DFT results

CuGaTeSe (I212121), at 300 K by r2SCAN+rVV10 → lattice thermal conductivity (κ$_{l}$) along [100] 7.5 W/(m·K), κ$_{L}$,b 7.8 W/(m·K), phonon thermal conductivity parallel to c 8.0 W/(m·K)
tetragonal As4 Ge1 Si1 Zn2 (I$\bar{4}$, No. 82) by r2SCAN + spin-orbit coupling (remark: The undoped crystal's own electrons and holes change the coefficient by 10 μV/K or more up to 10¹⁸ per cm³ at 900 K, and the second set's often at heavier doping and lower temperature too. Those values hang on the gap, and on giving electrons and holes the same relaxation time. r2SCAN usually makes a gap too narrow. HSE06 gives these bands a gap of 1.34 eV) → S (undoped, τ ∝ 1/DOS, 600 K) -557 uV/K, S (undoped, τ ∝ 1/DOS, 900 K) -381 uV/K
monoclinic Ir1 O5 Ta1 (P2$_{1}$/c, No. 14) by r2SCAN+rVV10 → enthalpy of formation -1.9 eV/atom
monoclinic Au1 C3 Y6 (P2$_{1}$/m, No. 11) by r²SCAN → total spin mag. moment incl. SO coupling 0.45 μB per formula unit
PtTa2S2Se4 (P3m1) by TM → electronic DOS in a window of about ±0.2 eV centered on the Fermi energy 0.710 states/eV per atom
AlF3 (Im-3) by r²SCAN → Pugh's ratio B/G 0.77, longitudinal sound velocity 6.86 km s⁻¹, v$_{t}$ 4.73 km s⁻¹, mean sound velocity v$_{m}$ 5.14 km s⁻¹, Debye temperature T$_{D}$ 688 K, minimum lattice thermal conductivity 1.8 W/(m·K)
orthorhombic Mg1 Sb2 Sr2 (Cmc2$_{1}$, No. 36) by r2SCAN + spin-orbit coupling (remark: The undoped crystal's own electrons and holes change the coefficient by 10 μV/K or more up to 10¹⁸ per cm³ at 900 K, and the second set's often at heavier doping and lower temperature too. Those values hang on the gap, and on giving electrons and holes the same relaxation time. r2SCAN usually makes a gap too narrow. HSE06 gives these bands a gap of 1.17 eV) → 600 K intrinsic carrier concentration 1.6e+15 cm^-3, 900 K intrinsic carrier concentration 8.9e+16 cm^-3
monoclinic Ca1 Pb2 Sn3 Te6 (C2/m, No. 12) by r2SCAN+rVV10 → principal component of the electric field gradient at the calcium site -0.23 ×10²¹ V/m², EFG asymmetry (Ca) 0.17, Ca quadrupolar coupling constant C$_{Q}$ (absolute value) 0.228 MHz, max. NQR freq. (Ca) 0.049 MHz, principal component of the electric field gradient at the lead site 1.90 ×10²¹ V/m², EFG asymmetry (Pb) 0.90
Sr2Zn2As3 (C2/m), at 300 K by r²SCAN → lattice contribution to the thermal conductivity 2.2 W/(m·K), lattice contribution to thermal conductivity in the isotopically pure limit 2.2 W/(m·K), lattice thermal conductivity at a grain size of 100 nm 1.7 W/(m·K), lattice thermal diffusivity 1.3 mm²/s, isochoric heat capacity per unit volume 1.66 MJ/(m³ K), anharmonic linewidth/frequency (heat-capacity-weighted, %) 2.1
orthorhombic Co3 Nb1 Ti2 (Imma, No. 74), neutral Ti-on-Nb antisite (Ti$_\text{Nb}$), cell size N$_{atoms}$ = 24 by r2SCAN+rVV10 → electronic DOS in a window of about ±0.4 eV centered on the Fermi energy 0.761 states/eV per atom
tetragonal Ge1 Pt4 Sr2 Zn3 (P$\bar{4}$m2, No. 115) by r²SCAN → resistivity–mean free path product along the worst axis 38.0 ×10⁻¹⁶ Ω m²
Mg4InGa (P4/mmm) by r²SCAN → volume 24 Å³ per atom
tetragonal La2 Ni1 P3 Rh4 (P$\bar{4}$m2, No. 115) by r²SCAN → mean atomic spin moment of nickel including its induced spin density 0.69 μ_B
LaVF5 (C2/c) by r2SCAN+U shifted to the HSE06 gap → long-wavelength refractive index 1.50, high-frequency dielectric constant 2.26, real refractive index (589 nm) 1.52, long-wavelength Δn 0.046, birefringence Δn at 589 nm 0.056, V-number 36
orthorhombic Ba1 Pd1 Sr2 (Cmcm, No. 63) by r2SCAN+rVV10 → C$_{11}$ 40.0 GPa, C$_{12}$ 12.2 GPa, C$_{13}$ 14.9 GPa, C$_{22}$ 27.1 GPa, C$_{23}$ 8.3 GPa, C$_{33}$ 24.9 GPa
diamond-cubic germanium, N at a substitutional site adjacent to Ga at a substitutional site (N$_\text{Ge}$–Ga$_\text{Ge}$) by HSE06 → binding energy of the complex (Ga$_\text{Ge}^{-1}$ + N$_\text{Ge}^{+1}$ ⇌ (Ga$_\text{Ge}$–N$_\text{Ge}$)$^{0}$, energy cost of separating the pair) 0.87 eV, binding energy of the complex (Ga$_\text{Ge}^{-1}$ + N$_\text{Ge}^{0}$ ⇌ (Ga$_\text{Ge}$–N$_\text{Ge}$)$^{-1}$, energy cost of separating the pair) 0.57 eV, binding energy of the complex (Ga$_\text{Ge}^{-1}$ + N$_\text{Ge}^{-1}$ ⇌ (Ga$_\text{Ge}$–N$_\text{Ge}$)$^{-2}$, energy cost of separating the pair) 0.26 eV
NaSr3Be3(BO3)3F4 (R3m), holes by HSE06 + spin-orbit coupling → thermoelectric power (TEP) at 300 K with doping of 1e+18 per cubic centimetre 629 uV/K, thermoelectric power (TEP) at 300 K with doping of 1e+19 per cubic centimetre 432 uV/K, thermoelectric power (TEP) at 300 K with doping of 1e+20 per cubic centimetre 242 uV/K, thermoelectric power (TEP) at 300 K with doping of 1e+21 per cubic centimetre 81 uV/K
HfNb2Cr8Al (R3m) by r²SCAN → Al quadrupolar coupling constant C$_{Q}$ (absolute value) 0.680 MHz, max. NQR freq. (Al) 0.204 MHz
BaCu2GeS4 (P3121) by Boltzmann equation in r2SCAN → wave-like tunneling fraction of the lattice thermal conductivity at 300 K from the Boltzmann transport equation with r2SCAN 10.55 %, lattice thermal conductivity anisotropy ratio κ$_{max}$/κ$_{min}$ at 300 K (BTE, r2SCAN) 1.05, smallest eigenvalue of the κ$_{L}$ tensor at 300 K (r2SCAN-BTE) 1.76 W/(m·K), mean relative phonon linewidth at 300 K (BTE, r2SCAN) 4.59 %, isotropic average of the lattice thermal conductivity tensor at 300 K (Boltzmann transport, r2SCAN meta-GGA) 1.83 W/(m·K)
CsMgAsO4·6H2O (F-43m), electrons by r2SCAN + spin-orbit coupling → thermoelectric power (TEP) at 300 K with doping of 1e+18 per cubic centimetre -408 uV/K, thermoelectric power (TEP) at 300 K with doping of 1e+19 per cubic centimetre -217 uV/K, thermoelectric power (TEP) at 300 K with doping of 1e+20 per cubic centimetre -70 uV/K
GeSeS (P21/c), F on Se's site, in the growth that favours it most by r2SCAN+rVV10 with HSE06 band edges → ΔE$_{f}$(q = +1) with the Fermi energy at the VBM 0.08 eV, ΔE$_{f}$(q = 0) with the Fermi energy at the VBM 1.23 eV, ΔE$_{f}$(q = -1) with the Fermi energy at the VBM 2.58 eV
tetragonal Ba1 La2 S5 Zn1 (I4/mcm, No. 140) by PBEsol → lowest zone-center optical phonon frequency (negative if imaginary) 62.82 1/cm, average high-frequency dielectric constant 7.273, polarization-averaged long-wavelength refractive index 2.697
tetragonal USb$_{2}$ (uranium diantimonide) (P4/nmm, No. 129) by PBEsol → electronic DOS in a window of about ±0.4 eV centered on the Fermi energy 2.167 states/eV per atom, maximum site-projected spin moment 1.766 μ_B [expt.: ordered moment = 1.88 μB (for U)]
PtSi(110)/Si$_{0.5}$Ge$_{0.5}$(111), O interstitial at the interface, incorporated dose: 1.25x10^14 at/cm2 by r²SCAN (remark: another sort of site lies lower; an idealized interface; this method failed its lab check) → interstitial energy in the Si$_{0.5}$Ge$_{0.5}$ interior with respect to the main interface site 1.05 eV, E(interstitial at interface) − E(main interface site) 0.00 eV, interstitial energy in the PtSi interior with respect to the main interface site 3.16 eV, energy for Pt-site substitution in the PtSi interior with respect to the main interfacial site 1.48 eV
zircon-type lutetium orthovanadate (I4$_{1}$/amd, No. 141), biaxially strained by -3% in the (001) plane by r²SCAN → calculated E$_{gap}$ 3.3 eV [expt.: unstrained LuVO4 (I41/amd): band gap = 3.76 eV (optical absorption)]
Sr4HfCoO8 (Cmmm), neutral O vacancy (next to 1 Hf), 28-atom cell by r2SCAN+rVV10 → calculated electronic gap between occupied and empty levels 0.530 eV
monoclinic Ga2 Li1 Nb1 O6 (C2/c, No. 15) by r²SCAN → conduction-band effective mass along the [10$\bar{1}$] axis 0.82 m0, electron effective mass along b 3.8 m0, electron mass 25° off the ab-plane normal 7.3 m0
monoclinic Pd1 S4 Sn1 (C2/m, No. 12) by LDA → lowest zone-center optical phonon frequency (negative if imaginary) 105.5 1/cm
3R-NbSe2 (R3m) by vdW-DF2 → volume 25 Å³ per atom [expt.: volume = 21.62 Å³/atom (diffraction)]
NaICl2 (C2/c) by LDA (remark: doubtful: it includes the strain energy of another functional's geometry) → enthalpy of formation -1.2 eV/atom
orthorhombic Mn1 Ru6 Si5(001) surface (Cmmm, No. 65), terminated by a half layer of Si, with 3 Ru beneath by r²SCAN → shift of the outer Si atoms toward the vacuum, relative to the slab midplane -0.33 Å
Ca6Bi2P (P21/c) by r2SCAN+rVV10 → total spin mag. moment incl. SO coupling 0.95 μB per formula unit